In₂Ni₂BiSb (space group P-4m2, No. 115) by PBEsol+DMFT => Sommerfeld coefficient 5.778 mJ/(mol K²)
RuNiCu₅Al (space group Pmm2, No. 25), under an applied pressure of 8 GPa by PBEsol+DMFT => Sommerfeld coefficient 19.720 mJ/(mol K²)
Mo₂PtCo₅ (space group Amm2, No. 38) by PBEsol+DMFT => Sommerfeld coefficient 38.808 mJ/(mol K²)
Cu₂Ni₂InSb (space group Imm2, No. 44), 1/1 SL by PBEsol+DMFT => Sommerfeld coefficient 11.178 mJ/(mol K²)
Pd (space group R-3m, No. 166) by PBEsol+DMFT => Sommerfeld coefficient 7.947 mJ/(mol K²); vs measured: Pd (phase not stated): Sommerfeld coefficient 9.45 mJ/(mol K²) (zero field, at 0 K, low-temperature heat capacity)
SrRhGeSi₂ (space group I4mm, No. 107) by PBEsol+DMFT => Sommerfeld coefficient 4.765 mJ/(mol K²)
Mo₂WH₃ (space group Cmcm, No. 63) by PBEsol+DMFT => Sommerfeld coefficient 6.264 mJ/(mol K²)
Hf₂Zr₂NbS₁₀ (space group P3m1, No. 156), under an applied pressure of 1.5 GPa by PBEsol+DMFT => Sommerfeld coefficient 8.12 mJ/(mol K²)
NbTa2Mo (space group F-43m) by PBEsol+DMFT => Sommerfeld coefficient 10.464 mJ/(mol K²)
Ta₂NiAs (space group P2₁/m, No. 11), (100)-plane biaxial strain: -1% by PBEsol+DMFT => Sommerfeld coefficient 4.700 mJ/(mol K²)
LaRuSi₃ (space group Fmm2, No. 42) by PBEsol+DMFT => Sommerfeld coefficient 4.240 mJ/(mol K²); vs measured: LaRuSi3 (I4mm): Sommerfeld coefficient 6.5 mJ/(mol K²) (at a low temperature, by relaxation calorimetry, on a polycrystal)
NiIr2Se4 (space group C2/m), -2.4% uniaxial strain along [001] by PBEsol+DMFT => Sommerfeld coefficient 18.144 mJ/(mol K²)